Cs2TlRuOF5 [I4mm]
functional: r2SCAN shifted to the HSE06 gap
static refractive index n(0): 1.74
high-frequency dielectric constant ε$_{∞}$: 3.01
refractive index at 589 nm: 1.77
optical birefringence (λ → ∞): 0.132
optical birefringence at 589 nm: 0.146
V-number: 33

C$_{12}$H$_{11}$BrO$_{4}$S [P-1, No. 2]
functional: r2SCAN+rVV10 shifted to the HSE06 gap
static refractive index n(0): 1.76
high-frequency dielectric constant ε$_{∞}$: 3.11
refractive index at 589 nm: 1.80
optical birefringence (λ → ∞): 0.315
optical birefringence at 589 nm: 0.360
V-number: 25

Nb$_{10}$SrSiO$_{19}$ [P6$_{3}$, No. 173]
functional: r2SCAN shifted to the HSE06 gap
static refractive index n(0): 3.12
high-frequency dielectric constant ε$_{∞}$: 9.71
refractive index at 589 nm: 3.13
optical birefringence (λ → ∞): 0.322
optical birefringence at 589 nm: 0.467
direct absorption edge (α = 1 μm⁻¹): 1.20 eV

NaPuWO4(SeO4) [I-4]
functional: r2SCAN shifted to the HSE06 gap
static refractive index n(0): 1.89
high-frequency dielectric constant ε$_{∞}$: 3.57
refractive index at 589 nm: 1.92
optical birefringence (λ → ∞): 0.008
optical birefringence at 589 nm: 0.014
V-number: 31

Fr2SnCl6 [Fm-3m]
functional: r2SCAN+rVV10 shifted to the HSE06 gap
static refractive index n(0): 1.76
high-frequency dielectric constant ε$_{∞}$: 3.08
refractive index at 589 nm: 1.78
V-number: 38
direct absorption edge (α = 1 μm⁻¹): 4.30 eV
theoretical blueshift of the absorption onset from the bandgap: 0.28 eV

ordered In$_{0.5}$Al$_{0.5}$Se [C2/c, No. 15]
functional: r2SCAN+rVV10 shifted to the HSE06 gap
static refractive index n(0): 3.01
high-frequency dielectric constant ε$_{∞}$: 9.05
refractive index at 589 nm: 3.13
optical birefringence (λ → ∞): 0.589
optical birefringence at 589 nm: 0.101
direct absorption edge (α = 1 μm⁻¹): 1.40 eV

FrKAuSb [P21/m]
functional: r2SCAN+rVV10 shifted to the HSE06 gap
static refractive index n(0): 2.74
high-frequency dielectric constant ε$_{∞}$: 7.50
refractive index at 589 nm: 3.51
optical birefringence (λ → ∞): 0.467
optical birefringence at 589 nm: 1.004
direct absorption edge (α = 1 μm⁻¹): 1.88 eV

C$_{14}$H$_{11}$ClF$_{3}$N [P-1, No. 2]
functional: r2SCAN+rVV10 shifted to the HSE06 gap
static refractive index n(0): 1.86
high-frequency dielectric constant ε$_{∞}$: 3.45
refractive index at 589 nm: 1.98
optical birefringence (λ → ∞): 0.638
optical birefringence at 589 nm: 0.847
direct absorption edge (α = 1 μm⁻¹): 3.04 eV

ordered AgTe$_{0.5}$S$_{1.5}$ [Cc, No. 9]
functional: r2SCAN shifted to the HSE06 gap
static refractive index n(0): 2.75
high-frequency dielectric constant ε$_{∞}$: 7.55
refractive index at 589 nm: 3.12
optical birefringence (λ → ∞): 0.197
optical birefringence at 589 nm: 0.253
direct absorption edge (α = 1 μm⁻¹): 2.40 eV

Bi4O4Se3 [Amm2]
functional: r2SCAN shifted to the HSE06 gap + spin-orbit coupling
static refractive index n(0): 3.46
high-frequency dielectric constant ε$_{∞}$: 12.0
refractive index at 589 nm: 4.45
optical birefringence (λ → ∞): 0.712
optical birefringence at 589 nm: 1.655
direct absorption edge (α = 1 μm⁻¹): 1.22 eV

InMgCsF$_{6}$ [Imma, No. 74]
functional: r2SCAN shifted to the HSE06 gap
static refractive index n(0): 1.44
high-frequency dielectric constant ε$_{∞}$: 2.07
refractive index at 589 nm: 1.45
optical birefringence (λ → ∞): 0.011
optical birefringence at 589 nm: 0.011
V-number: 87

Tl4InCl5 [I4]
functional: r2SCAN+rVV10 shifted to the HSE06 gap
static refractive index n(0): 2.19
high-frequency dielectric constant ε$_{∞}$: 4.78
refractive index at 589 nm: 2.33
optical birefringence (λ → ∞): 0.010
optical birefringence at 589 nm: 0.021
V-number: 9.1

KNa2HfF8 [P2/m]
functional: r2SCAN shifted to the HSE06 gap
static refractive index n(0): 1.43
high-frequency dielectric constant ε$_{∞}$: 2.05
refractive index at 589 nm: 1.45
optical birefringence (λ → ∞): 0.159
optical birefringence at 589 nm: 0.197
V-number: 28

MgGaIO6 [P-31c]
functional: r2SCAN shifted to the HSE06 gap
static refractive index n(0): 1.85
high-frequency dielectric constant ε$_{∞}$: 3.41
refractive index at 589 nm: 1.87
optical birefringence (λ → ∞): 0.064
optical birefringence at 589 nm: 0.065
V-number: 46

KSnVSe4 [Pm]
functional: r2SCAN+rVV10 shifted to the HSE06 gap
static refractive index n(0): 2.75
high-frequency dielectric constant ε$_{∞}$: 7.57
refractive index at 589 nm: 3.31
optical birefringence (λ → ∞): 0.690
optical birefringence at 589 nm: 1.224
direct absorption edge (α = 1 μm⁻¹): 1.37 eV

BaBi2Ta2O9 [I4/mmm]
functional: r2SCAN shifted to the HSE06 gap
static refractive index n(0): 2.26
high-frequency dielectric constant ε$_{∞}$: 5.12
refractive index at 589 nm: 2.33
optical birefringence (λ → ∞): 0.050
optical birefringence at 589 nm: 0.055
V-number: 25

InGeF$_{3}$ [P2$_{1}$/m, No. 11]
functional: r2SCAN+rVV10 shifted to the HSE06 gap
static refractive index n(0): 1.92
high-frequency dielectric constant ε$_{∞}$: 3.67
refractive index at 589 nm: 2.00
optical birefringence (λ → ∞): 0.058
optical birefringence at 589 nm: 0.072
V-number: 15

Y$_{2}$BaGe$_{3}$O$_{10}$ [P2$_{1}$/m, No. 11]
functional: r2SCAN shifted to the HSE06 gap
static refractive index n(0): 1.77
high-frequency dielectric constant ε$_{∞}$: 3.13
refractive index at 589 nm: 1.79
optical birefringence (λ → ∞): 0.022
optical birefringence at 589 nm: 0.023
V-number: 51

ScCsTe$_{2}$ [R-3m, No. 166]
functional: r2SCAN+rVV10 shifted to the HSE06 gap
static refractive index n(0): 2.64
high-frequency dielectric constant ε$_{∞}$: 6.96
refractive index at 589 nm: 3.25
optical birefringence (λ → ∞): 0.183
optical birefringence at 589 nm: 0.609
direct absorption edge (α = 1 μm⁻¹): 2.17 eV

LiMnS2 [Pnnm]
functional: r2SCAN shifted to the HSE06 gap
static refractive index n(0): 3.07
high-frequency dielectric constant ε$_{∞}$: 9.43
refractive index at 589 nm: 3.95
optical birefringence (λ → ∞): 0.428
optical birefringence at 589 nm: 0.306
direct absorption edge (α = 1 μm⁻¹): 1.92 eV

Mn$_{2}$MgS$_{4}$ [P2/m, No. 10]
functional: r2SCAN shifted to the HSE06 gap
static refractive index n(0): 3.20
high-frequency dielectric constant ε$_{∞}$: 10.2
refractive index at 589 nm: 3.51
optical birefringence (λ → ∞): 0.484
optical birefringence at 589 nm: 0.955
direct absorption edge (α = 1 μm⁻¹): 1.48 eV

InZnYTe$_{3}$ [Pnma, No. 62]
functional: r2SCAN+rVV10 shifted to the HSE06 gap
static refractive index n(0): 3.17
high-frequency dielectric constant ε$_{∞}$: 10.0
refractive index at 589 nm: 3.82
optical birefringence (λ → ∞): 0.075
optical birefringence at 589 nm: 0.230
direct absorption edge (α = 1 μm⁻¹): 1.88 eV

cubic NbKO$_{3}$
functional: r2SCAN shifted to the HSE06 gap
static refractive index n(0): 2.26
high-frequency dielectric constant ε$_{∞}$: 5.11
refractive index at 589 nm: 2.37
V-number: 14
direct absorption edge (α = 1 μm⁻¹): 3.54 eV
theoretical blueshift of the absorption onset from the bandgap: 0.72 eV
measured: electronic permittivity = 4.69; NbKO3 (Amm2): refractive index = 2.33 (at 633 nm)

C7H14ClNO2 [P21/m]
functional: r2SCAN+rVV10 shifted to the HSE06 gap
static refractive index n(0): 1.62
high-frequency dielectric constant ε$_{∞}$: 2.62
refractive index at 589 nm: 1.63
optical birefringence (λ → ∞): 0.050
optical birefringence at 589 nm: 0.053
V-number: 64

Cs$_{3}$HSe$_{2}$O$_{8}$ [C2/c, No. 15]
functional: r2SCAN shifted to the HSE06 gap
static refractive index n(0): 1.62
high-frequency dielectric constant ε$_{∞}$: 2.62
refractive index at 589 nm: 1.63
optical birefringence (λ → ∞): 0.041
optical birefringence at 589 nm: 0.043
V-number: 59

ordered NpBr$_{0.5}$Cl$_{2.5}$ [Pm, No. 6]
functional: r2SCAN+rVV10 shifted to the HSE06 gap
static refractive index n(0): 1.94
high-frequency dielectric constant ε$_{∞}$: 3.78
refractive index at 589 nm: 1.98
optical birefringence (λ → ∞): 0.053
optical birefringence at 589 nm: 0.059
V-number: 34

B$_{2}$P$_{2}$N$_{2}$Br$_{4}$Cl$_{6}$ [Cmce, No. 64]
functional: r2SCAN+rVV10 shifted to the HSE06 gap
static refractive index n(0): 1.78
high-frequency dielectric constant ε$_{∞}$: 3.18
refractive index at 589 nm: 1.82
optical birefringence (λ → ∞): 0.078
optical birefringence at 589 nm: 0.082
V-number: 34

PbIn2UCl8 [P2/m]
functional: r2SCAN+rVV10 shifted to the HSE06 gap
static refractive index n(0): 1.96
high-frequency dielectric constant ε$_{∞}$: 3.86
refractive index at 589 nm: 2.06
optical birefringence (λ → ∞): 0.175
optical birefringence at 589 nm: 0.253
direct absorption edge (α = 1 μm⁻¹): 2.41 eV

Ba3LaRu2O9 [P63/mmc]
functional: r2SCAN shifted to the HSE06 gap
static refractive index n(0): 2.37
high-frequency dielectric constant ε$_{∞}$: 5.62
refractive index at 589 nm: 2.33
optical birefringence (λ → ∞): 0.257
optical birefringence at 589 nm: 0.629
direct absorption edge (α = 1 μm⁻¹): 1.77 eV

TlCeAgS3 [Cmcm]
functional: r2SCAN+rVV10 shifted to the HSE06 gap
static refractive index n(0): 2.87
high-frequency dielectric constant ε$_{∞}$: 8.21
refractive index at 589 nm: 3.45
optical birefringence (λ → ∞): 0.206
optical birefringence at 589 nm: 0.232
direct absorption edge (α = 1 μm⁻¹): 1.70 eV

Ag$_{3}$ClF$_{4}$ [Cc, No. 9]
functional: r2SCAN shifted to the HSE06 gap
static refractive index n(0): 3.75
high-frequency dielectric constant ε$_{∞}$: 14.1
optical birefringence (λ → ∞): 2.048
optical birefringence at 589 nm: 1.089
direct absorption edge (α = 1 μm⁻¹): 0.87 eV

Bi$_{3}$CeK$_{3}$S$_{8}$ [R-3m, No. 166]
functional: r2SCAN+rVV10 shifted to the HSE06 gap
static refractive index n(0): 2.50
high-frequency dielectric constant ε$_{∞}$: 6.23
refractive index at 589 nm: 2.69
optical birefringence (λ → ∞): 0.270
optical birefringence at 589 nm: 0.375
direct absorption edge (α = 1 μm⁻¹): 2.52 eV